First-principles data

Crystal & Space group & Case & observed & Functional & Remark & Result \\
\hline
K3SrNb2Mo2O12 & Fdd2 & double counting: following, bands: pbesol, kelvin: 600 & - & PBEsol+DMFT at 600 K & - & magnetic-ion contribution to the states at the poorer edge of the DMFT gap (0 if there is no gap or a wide band sets it) 0.00 % \\
Mg2HgTe3 & Cc & Hg vacancy & - & r2SCAN+rVV10 with HSE06 band edges & further charges may be stable & full width at half maximum of the emission band at 300 K for electron capture at charge -1 0.35 eV \\
LaYPt4In2 & P-6m2 & - & - & r²SCAN & - & mean atoms-in-molecules (AIM) charge on La 1.62 e; mean atoms-in-molecules (AIM) charge on Y 1.83 e; mean atoms-in-molecules (AIM) charge on Pt -1.17 e; mean atoms-in-molecules (AIM) charge on In 0.61 e \\
NaSmP2S6 & P21/c & on the r2SCAN structure & - & G0W0 from r2SCAN & 4f levels left out & computed band gap 4.47 eV \\
Mg6TiO8 & Fm-3m & temp. 300 K & - & r²SCAN & - & wavenumber below which modes carry 50% of the heat in a polycrystal with 100 nm grains 143 cm-1; wavenumber below which modes carry 90% of the heat in a polycrystal with 100 nm grains 366 cm-1 \\
Sc3Cu4 & I4/mmm & - & - & r²SCAN & - & 3d-projected local density of states at the Fermi level per eV per scandium atom 0.70; 3d-projected local density of states at the Fermi level per eV per copper atom 0.050 \\
CoGa2TiO6 & R3 & - & - & r2SCAN+U & - & mh* (ab plane) 5.9 m0; hole eff. mass (c direction) 15 m0 \\
GaSbO4 & P21/c & (0 1 0) surface plane & - & r²SCAN & - & γ_surf 1.29 J m-2 \\
C2H10N2O12S4Zn3 & C2/c & - & - & r2SCAN+rVV10 & - & electron effective mass m* 3.50 m0 \\
VCoIrZn & F-43m & - & - & r²SCAN & - & elastic tensor component C11 281 GPa; elastic tensor component C12 197 GPa; elastic tensor component C44 127 GPa \\
CuFeS2 & I-42d & (101) surface, ending in half a plane of S over Fe, S and Cu & - & r²SCAN & - & outward relaxation of surface S atoms relative to the slab center 0.15 angstrom \\
Ca3CoIrO6 & C2/c & - & - & r2SCAN+U & - & energy above the hull (EAH) 28 meV atom⁻¹; volumetric mass density 5.86 g/cm3; spin-orbit-corrected formation energy per atom -2.316 eV per atom \\
BaS3 & P-421m & - & - & r2SCAN with spin–orbit coupling & - & Seebeck coefficient along a at zero doping and T = 900 K -500 μV/K; intrinsic Scc(900 K) -313 μV/K \\
γ-Mg2GeO4 & - & (1 0 0) surface plane, outermost layer half a layer of Mg2O4, subsurface Ge & - & r²SCAN & - & occupied surface-state energy relative to the VBM 1.46 eV; scalar surface stress ½ Tr f (positive if tensile) -0.5 N/m \\
CaLa2YRh & P4/mmm & - & - & r²SCAN & - & absolute value of the nuclear quadrupole coupling constant of lanthanum 18.3 MHz; max. NQR freq. (La) 3.62 MHz; electric field gradient (EFG) Vzz at yttrium nuclei -13.9 ×10²¹ V/m²; quadrupole asymmetry parameter for yttrium 0.00; electric field gradient (EFG) Vzz at rhodium nuclei -10.3 ×10²¹ V/m²; quadrupole asymmetry parameter for rhodium 0.00 \\
Na3SbSe3 & P213 & - & highest zone-centre phonon = 214 cm⁻¹ (powder, FT-Raman) & r2SCAN+rVV10 & without LO-TO splitting & highest Γ-point phonon frequency 227 cm-1 \\